Simulation summary

Within DFT (r2SCAN), BaPd4Ga6 (P-6m2) is found to have a mean Bader basin volume (Ba) of 24.0 Å³, a mean Bader basin volume (Pd) of 19.8 Å³ and a mean Bader basin volume (Ga) of 15.6 Å³.

HfZr3Sb2P2 (P3m1) (-1% isotropic strain within the (10-10) plane) was studied in DFT (r2SCAN), where its lattice constant c equals 13.12 Å, its density equals 7.530 g/cm³, its mean distance to the nearest neighbour equals 2.671 Å, its shortest distance from P to its first shell of neighbours equals 2.569 Å, its longest distance from P to its first shell of neighbours equals 2.615 Å and its strain normal to the (10-10) plane equals 0.911 %.

Within DFT (r2SCAN), ZrTeO5 (C2/c) is found to have an isochoric specific heat at 298 K of 0.427 J/(g K).

the manganese iron germanide Mn2FeGe (Cmcm) was studied in DFT (r2SCAN), where its calculated band gap equals 0.00 eV.

Th2Ni17-type Ti2Be17 was studied in DFT (r2SCAN), where its formation energy equals -0.21 eV/atom.

pyrite-type platinum diarsenide was studied in rev-vdW-DF2, where its elastic constant C33 equals 300 GPa, its elastic constant C44 equals 69.4 GPa and its elastic constant C66 equals 69.4 GPa.

alpha-gallium fluoride (10-14) was studied in DFT (r2SCAN), where its surface energy equals 0.92 J/m2.

Within spin-polarised G₀W₀@HSE06 (with PBEsol+U's spin-orbit coupling added), the calcium vanadium oxide CaV2O5 (Pmmn) is found to have a splitting of the conduction edge between the spins by G0W0 from HSE06 with spin-orbit coupling of 0.00 eV, a band gap by G0W0 from HSE06 with spin-orbit coupling of 3.99 eV and a margin from the conduction edge up to the lowest empty d level by G0W0 from HSE06 with spin-orbit coupling of 0.00 eV.

the yttrium silver silicide Y3Ag4Si4 (Immm) was studied in DFT (r2SCAN) (remark: metallic, and in good metals electrons carry most of the heat), where its bulk over shear modulus equals 1.61, its longitudinal sound speed equals 5.41 km/s, its transverse sound speed equals 3.16 km/s, its mean sound speed equals 3.50 km/s, its Debye temperature equals 389 K and its minimum lattice thermal conductivity equals 0.91 W/(m K).

Within DFT (PBEsol), Bi2O3 (bismuth oxide) (Pbca) is found to have a density of 8.72 g/cm³ and an energy above competing phases of 35 meV/atom. Experimentally, Bi2O3 (α (bismite), P21/c) has a density of 9.371 g/cm³ (298 K, X-ray density).

Within r2SCAN + spin-orbit coupling, n-type carriers in magnesium mercury sulfide MgHg2S3 (Imm2) is found to have a Seebeck coefficient at 600 K (doping 1e+18 per cm³) of -337 μV/K, a Seebeck coefficient at 600 K (doping 1e+19 per cm³) of -158 μV/K and a Seebeck coefficient at 600 K (doping 1e+20 per cm³) of -52 μV/K.

Within r2SCAN + spin-orbit coupling, n-type carriers in Ti-Ru-Ir-Ga compound TiRuIrGa (F-43m) (remark: The undoped crystal's own electrons and holes change the coefficient by 10 μV/K or more up to 10²⁰ per cm³ at 300 K, up to 10²⁰ at 600 K and up to 10²¹ at 900 K, and the second set's often at heavier doping and lower temperature too. Those values, of which some even have their sign reversed, hang on the gap, and on giving electrons and holes the same relaxation time. HSE06 gives these bands a gap of 0.52 eV) is found to have a highest power factor over relaxation time (300 K) of 39 ×10¹⁰ W/(m K² s), a highest power factor over relaxation time (600 K) of 84 ×10¹⁰ W/(m K² s) and a highest power factor over relaxation time (900 K) of 92 ×10¹⁰ W/(m K² s).

the calcium tin iodide Ca2SnI6 (P-31m) was studied in r2SCAN+rVV10, where its highest phonon frequency equals 208 cm-1, its highest longitudinal phonon frequency at gamma equals 206 cm-1, its mean phonon frequency equals 92 cm-1, its Debye temperature of the mean phonon frequency equals 177 K, its widest phonon gap equals 41 cm-1 and its zero point energy equals 17.2 meV/atom.

Within r2SCAN+rVV10 shifted to the HSE06 gap, the barium manganese uranium sulfide Ba3MnUS6 (R-3c) is found to have a refractive index at long wavelengths of 2.35, an electronic permittivity of 5.54, a refractive index at 589 nm of 2.54, a birefringence at long wavelengths of 0.217, a birefringence at 589 nm of 0.412 and an onset of direct absorption at 1 per μm of 2.52 eV.

Within DFT (r2SCAN), the Er-Zn-Ga compound ErZnGa (P63mc) is found to have an elastic constant (C11) of 178 GPa, an elastic constant (C12) of 52.1 GPa, an elastic constant (C13) of 43.7 GPa, an elastic constant (C33) of 136 GPa and an elastic constant (C44) of 81.4 GPa.

Within DFT (r2SCAN), CuGaSiSe4 (I-4) (for T = 600 K) is found to have a lattice thermal conductivity (a) of 2.9 W/(m K), a lattice thermal conductivity (b) of 2.9 W/(m K) and a lattice thermal conductivity (c) of 4.1 W/(m K).

Within r2SCAN+rVV10, the lanthanum scandium selenide LaScSe3 (Pnma) (for T = 300 K) is found to have a frequency below which heat is carried (50%) of 56 cm-1 and a frequency below which heat is carried (90%) of 147 cm-1.

Within r2SCAN+rVV10, Cs2TcIBr5 (I4mm) is found to have an electron effective mass of 3.40 m_e.

Within r2SCAN+U, the barium dysprosium nickel oxide BaDy2NiO5 (Immm) is found to have a volume of 13.7 Å³/atom. In the lab, it shows a volume of 13.75 Å³/atom (diffraction).

Within r2SCAN+U, the potassium manganese plutonium chloride KMnPuCl6 (P-31c) is found to have a sizes of spin moments (with spin-orbit coupling, Mn) of 4.51 μB and a sizes of spin moments (with spin-orbit coupling, Pu) of 4.56 μB.

Within r2SCAN+rVV10, amorphous Hf76Al19Nb5 oxide (remark: a learned potential made the glass; this method failed its lab check; its conductivities tend to be low) is found to have a Allen-Feldman thermal conductivity (600 K) of 1.01 W/(m K).

Within HSE06 with spin-orbit coupling, In8BiAs7 (F-43m) is found to have a narrowing of HSE06's band gap by spin-orbit coupling of 0.00 eV.

the cesium magnesium aluminum telluride CsMg6Al5Te14 (P1) was studied in r2SCANh, where its calculated band gap equals 3.25 eV.

Within PET-OMat-S (machine-learned potential), the calcium nickel silicide CaNiSi2 (R-3m) is found to have a formation energy of -0.56 eV/atom.